Calculated properties

magnesium zinc oxide MgZn5O6 (space group P3m1), Ag on the Zn site (site 2 of 5), 1 in 15 | r2SCAN | calculated max. energy gap near EF 1.110 eV | calculated gap between the highest occupied and lowest unoccupied levels 0.000 eV
CoMn2TaO6 (space group Ibca) | r2SCAN | max. atomic moment 4.02 Bohr magnetons
palladium silver hydride Pd2AgH2 (space group I4/mmm) | PBEsol | E_f -0.1 eV per atom
TiCuAl2 intermetallic (space group P4/mmm) | PBEsol | lowest ω_opt(Γ) (< 0 if imaginary) 161.7 cm⁻¹ | phonon contribution to the basal-plane electrical resistivity at 300 K 13.36 uOhm cm | e-ph resistivity at 300 K (I ∥ c) 8.632 uOhm cm | electron-phonon coupling strength λ 0.188 | electronic mean free path ℓ at 300 K 12.72 nm
otavite (CdCO3) (space group R-3c) | r2SCAN | B0 106 GPa [measured: bulk modulus = 97 GPa]
FeBrF2 (space group P4/nmm) | r²SCAN+rVV10 | E_f -1.9 eV per atom
YAl3C3 (space group P63/mmc) | HSE06 | calculated direct band gap 1.71 eV
strontium indium phosphide Sr3In2P4 (space group Pnnm) | r2SCAN | density 4.20 g/cm^3 | energy above the lowest-energy combination of other phases -14 meV per atom | cohesive energy 3.66 eV per atom [measured: density = 4.28 g/cm³ (orthorhombic, X-ray density)]
2H-WSeS (space group P63mc) | rev-vdW-DF2 | net magnetic moment μ 0.0 Bohr magnetons per atom
Si2GeSn (space group Pmm2), +2% uniaxial strain along [001] | PET-OMAD-S (machine-learned potential) | volume 24 Å³/atom
WPo3O9 (space group P-3) | r²SCAN, of the electrons alone, at long wavelengths | birefringence Δn 0.271 | real part of the refractive index 2.372
strontium cobalt iron oxide Sr4Co2Fe2O11 (space group R-3m) | r2SCAN | density 5.09 g/cm^3 | cohesive energy 5.20 eV per atom
ScAl2GaN4 (space group R-3m) | PBEsol | E_f -1.2 eV per atom
cesium calcium chloride Cs2CaCl4 (space group I4/mmm) | r²SCAN+rVV10 | density 3.05 g/cm^3 | energy above the lowest-energy combination of other phases 7 meV per atom | cohesive energy 3.87 eV per atom
K2PdCl4 (space group P4/mmm) | HSEsol | E_f -1.6 eV per atom [measured: formation enthalpy = -1110 kJ/mol (298.15 K, National Bureau of Standards selected thermochemical value)]
magnesium titanium tin oxide MgTi2SnO6 (space group R-3) | HSE06 | calculated direct band gap 3.62 eV
In2PSb (space group P3m1) | MACE-MPA-0 (machine-learned potential) | VRH shear modulus G 19.59 GPa | E_VRH 51.97 GPa | C11 74.99 GPa | C12 41.28 GPa | C13 30.24 GPa | C33 95.79 GPa
CuNbOCl4 (space group C2) | r²SCAN+rVV10 | volume 23 Å³/atom
cesium strontium cadmium selenide Cs4SrCdSe4 (space group I222) | r²SCAN+rVV10 | volume 40 Å³/atom
EuMg (space group Pm-3m) | PBE | density 4.55 g/cm^3 | energy above the lowest-energy combination of other phases -16 meV per atom | cohesive energy 1.83 eV per atom | total density of states (TDOS) at EF 0.91 per eV per atom
LaAc2In intermetallic (space group P4/mmm) | r²SCAN+rVV10 | density 8.24 g/cm^3 | energy above the lowest-energy combination of other phases 46 meV per atom | cohesive energy 3.94 eV per atom | total density of states (TDOS) at EF 1.39 per eV per atom
Pb2Cd(PO4)2 (space group C2/c) | r²SCAN+rVV10 | volume 13 Å³/atom
CsLuZnO3 (space group Cmcm) | G0W0@r²SCAN (with r²SCAN's spin-orbit coupling added) | calculated smallest direct gap from G0W0 with spin-orbit coupling 4.91 eV | calculated difference between the direct and fundamental band gaps (G0W0+SOC) 0.01 eV
indium aluminum nitride In2AlN3 (space group P3m1), Si on the Al site (site 2 of 2), 1 in 6 | r2SCAN | length of lattice vector a 3.390 Å | lattice parameter c 16.73 Å | average bond length at the dopant site (4 nearest neighbors) 1.843 Å | relative change in mean atomic volume 0.209 %